{"compound": "Sn₂V", "space_group": "P6₂22", "method": "SevenNet-l3i5 (machine-learned potential)", "volume [Å³/atom]": 20.7, "measured": "Sn2V (Fddd): volume 20.24 Å³/atom (diffraction)"}